AuIr<sub>2</sub>Mg<sub>3</sub>Y<sub>3</sub> (space group P-62m)
functional: r2SCAN meta-GGA
B<sub>0</sub>: 92 GPa

SnTeZr (space group P4/nmm)
functional: r2SCAN meta-GGA
B<sub>0</sub>: 88 GPa

Sc3As2P (space group P-3m1)
functional: r2SCAN meta-GGA
B<sub>0</sub>: 95 GPa

Cs3BeBr5 (space group I4/mcm)
functional: r2SCAN+rVV10
B<sub>0</sub>: 15 GPa

Ga4As3Sb (space group P-4m2)
functional: GFN1-xTB (tight binding)
B<sub>0</sub>: 57 GPa

CaIr<sub>2</sub>Ti<sub>2</sub> (space group I4/mmm)
functional: MACE-MPA-0 (machine-learned potential)
B<sub>0</sub>: 116 GPa

CaMnO<sub>5</sub>Si (space group C2/c)
functional: r2SCAN+U
B<sub>0</sub>: 147 GPa

V2ReMn (space group Fm-3m)
functional: r2SCAN meta-GGA
B<sub>0</sub>: 162 GPa

Zr4P (space group Pm-3m)
functional: DFT (PBEsol)
B<sub>0</sub>: 113 GPa

Ir<sub>2</sub>Rh<sub>7</sub> (space group P-31m)
functional: r2SCAN meta-GGA
B<sub>0</sub>: 305 GPa

Ag<sub>3</sub>FrK<sub>2</sub>Sb<sub>2</sub> (space group R-3m), keeping the FrRb<sub>2</sub>Ag<sub>3</sub>Sb<sub>2</sub> lattice
functional: PET-MAD-S 1.6 (machine-learned potential)
B<sub>0</sub>: 15 GPa

CuGaSe<sub>4</sub>Si (space group I-4)
functional: r2SCAN meta-GGA
B<sub>0</sub>: 45 GPa

tetragonal Rb2TeBr6 (space group I4/m)
functional: r2SCAN+rVV10
B<sub>0</sub>: 16 GPa
experiment: Rb2TeBr6 (Fm-3m): bulk modulus = 15.2 GPa (by x-ray diffraction under pressure, on a powder)

Ba2CaWO6 (space group Fm-3m)
functional: r2SCAN+U
B<sub>0</sub>: 124 GPa

CaO<sub>3</sub>V (space group P-1)
functional: r2SCAN+U
B<sub>0</sub>: 136 GPa

MnMoO<sub>6</sub>Te (space group P2<sub>1</sub>2<sub>1</sub>2)
functional: r2SCAN+U+rVV10
B<sub>0</sub>: 68 GPa

gamma-GaSe (space group R3m)
functional: r2SCAN+rVV10
B<sub>0</sub>: 32 GPa
experiment: GaSe (P-6m2): bulk modulus = 28.6 GPa (the Reuss average, which is a lower bound, from measured elastic constants)

Ca<sub>5</sub>S<sub>6</sub>Sn (space group C2/m)
functional: r2SCAN meta-GGA
B<sub>0</sub>: 61 GPa

SnVSbO6 (space group P-31c)
functional: r2SCAN+U
B<sub>0</sub>: 206 GPa

BaI<sub>2</sub>O<sub>6</sub> (space group P2<sub>1</sub>/c)
functional: r2SCAN+rVV10
B<sub>0</sub>: 24 GPa

AsCuMgPY (space group Cm)
functional: DFT (PBEsol)
B<sub>0</sub>: 73 GPa

GeTeZr (space group P4/nmm)
functional: r2SCAN meta-GGA
B<sub>0</sub>: 39 GPa

Ca<sub>2</sub>ClO<sub>4</sub>V (space group Pbcm)
functional: r2SCAN meta-GGA
B<sub>0</sub>: 64 GPa

Al<sub>6</sub>Cu<sub>3</sub>Fe (space group P3m1)
functional: r2SCAN meta-GGA
B<sub>0</sub>: 116 GPa

AgBi6O4(AsO4)4 (space group P-1)
functional: r2SCAN meta-GGA
B<sub>0</sub>: 60 GPa

NbNiP (space group Pnma)
functional: r2SCAN meta-GGA
B<sub>0</sub>: 234 GPa

Ca<sub>3</sub>Ge<sub>3</sub>Zn (space group C2/m)
functional: r2SCAN meta-GGA
B<sub>0</sub>: 54 GPa

F<sub>2</sub>In<sub>2</sub>O<sub>5</sub>Ra<sub>3</sub> (space group I4/mmm)
functional: r2SCAN meta-GGA
B<sub>0</sub>: 90 GPa

CsCl-type SrTe
functional: r2SCAN+rVV10
B<sub>0</sub>: 40 GPa
experiment: SrTe (Fm-3m): bulk modulus = 40 GPa

C10H7BrN2O2 (space group P-1)
functional: r2SCAN+rVV10
B<sub>0</sub>: 12 GPa

CoP2 (space group P21/c)
functional: r2SCAN meta-GGA
B<sub>0</sub>: 176 GPa

O<sub>4</sub>TmV (space group I4<sub>1</sub>/a)
functional: r2SCAN meta-GGA
B<sub>0</sub>: 168 GPa